Computed values

Calculations on a 2D sheet of Hf1 S2 Se2 Ti1 [Pm] (number of layers: 1) with PBE+D3(BJ) yield a cleavage energy of 0.47 J/m2.
With PBEsol, for the best-conducting or the mean polarisation, we obtain for the Ca-Mg-Pd compound CaMg3Pd2 [P6/mmm] (wavelength: 532, thickness: 10) an energy of the lowest plasmon for the best-conducting or the mean polarisation of 7.11 eV.
Calculations on a (001) slab of CaLa3AlSi5 (calcium lanthanum aluminum silicide) [Amm2] with r²SCAN yield a surface energy of 0.61 J/m2.
With PBEsol, we obtain for Sr2TeS [P4/mmm] a density of 4.380 g/cm³, a mean distance to the nearest neighbour of 3.165 Å, a mean distance from S to its 6 nearest neighbours of 3.166 Å and a mean distance from Te to its 6 nearest neighbours of 3.166 Å.
With PBE, we obtain for Al1 B1 Ga2 N4 [P-42m] a hole mass (harmonic mean over directions) of 0.628 m_e.
With PBEsol, we obtain for YPt5 [P6/mmm] a volume of 17.7 Å³/atom.
Calculations on a sheet of InGaO2 (two layers, turned 180°, O over a hollow) with PBE (remark: doubtful: the smearing may have much effect on the result) yield a theoretical smallest direct gap of 0.903 eV.
Calculations on a sheet of SnGeF4 [P21] (1 layer) with PET-MAD-S 1.6 (machine-learned potential) (remark: doubtful: it includes the strain energy of another functional's geometry) yield a cleavage energy of 0.17 J/m2.
With r2SCAN, we obtain for ZnTe grown at 550 °C (anion share 0.5) with As at a doping level of 10^16.15 cm⁻³ (remark: an upper limit) a log10 of the compensating charge per cm³ of 12.
Calculations on cubic Laves phase TiBe2 with r²SCAN yield a density of 3.29 g/cm³, an energy above competing phases of -38 meV/atom, a cohesive energy of 4.35 eV/atom and a states at Fermi level of 0.34 per eV per atom. In the lab, it shows a density of 3.262 g/cm³ (X-ray density).
Calculations on CuNbO3 (copper niobium oxide) [C2/m] (temperature: 1200) with PET-MAD corrected by r2SCAN yield a mean linear thermal expansion from 300 K to 1200 K in dynamics under a potential corrected by DFT of 4.8 10⁻⁶/K and a size of the mean linear thermal expansion from 300 to 1200 K of 4.8 10⁻⁶/K.
With r2SCAN+rVV10, we obtain for Sn2F [P-3m1] a volume of 24.9 Å³/atom.
With r2SCAN with independent particles and HSE06's gap, at 589 nm, we obtain for YCuS2 (yttrium copper sulfide) [Pnma] a birefringence at 589 nm, if that lies below the direct gap of 0.188 and a refractive index at 589 nm, if that lies below the direct gap of 2.78.
Calculations on the Ce-Mg-Os compound Ce2MgOs [P4/mmm] with r²SCAN yield a density of 8.45 g/cm³, a cohesive energy of 4.53 eV/atom and a states at Fermi level of 1.62 per eV per atom.
With HSE06, we obtain for ThTa2O7 (thorium tantalum oxide) [C2/m] a theoretical band gap of 4.27 eV.
With diffusion Monte Carlo on cohesion (with LDA's fixed nodes), we obtain for RbPCl6 [R-3m] a cohesive energy by diffusion Monte Carlo of 2.58 eV per atom.
With r²SCAN, we obtain for InP (indium phosphide) (+2% biaxial strain parallel to (111)) a hole mass (harmonic mean over directions) of 0.154 m_e, an energy relative to the unstrained cell of 8.331 meV/atom and a mean in-plane stress, positive in tension of 2.758 GPa. Measurements on unstrained InP (F-43m) find a hole mass of 0.6 m_e (298 K, density-of-states).
Calculations on LiSnI3 (lithium tin iodide) [R-3] with optB86b-vdW yield a density of 4.69 g/cm³.
Calculations on CsCl-type IrAl with PBE yield a mean Fermi velocity of 4.606 10⁵ m/s, a Drude plasma energy (mean over directions) of 4.355 eV and a resistivity times mean free path, ρλ (mean over directions) of 23.26 10⁻¹⁶ Ω m².
With a test of r2SCAN's magnetic order (no splitting calculated), we obtain for Sr2Cu3O4Cl2 [I4/mmm] a mean altermagnetic splitting in HSE06 of 0.000 eV.
Calculations on NiAs2 (nickel arsenide) [Fm-3m] with PBEsol yield a volume of 16.1 Å³/atom. As measured, NiAs2 (Pnnm) has a volume of 16.29 Å³/atom (diffraction).
Calculations on B1 S1 Ta1 [R-3m] with r2SCAN+rVV10 yield a volume of 14.0 Å³/atom.
Calculations on hcp La [P6_3/mmc] with PBEsol yield a bulk modulus of 27 GPa. Experiment gives La (dhcp, P63/mmc) a bulk modulus of 24.3 GPa.
Calculations on c-BP with LDA yield a volume of 11.3 Å³/atom. In experiments on BP (F-43m), the volume is 11.77 Å³/atom (diffraction).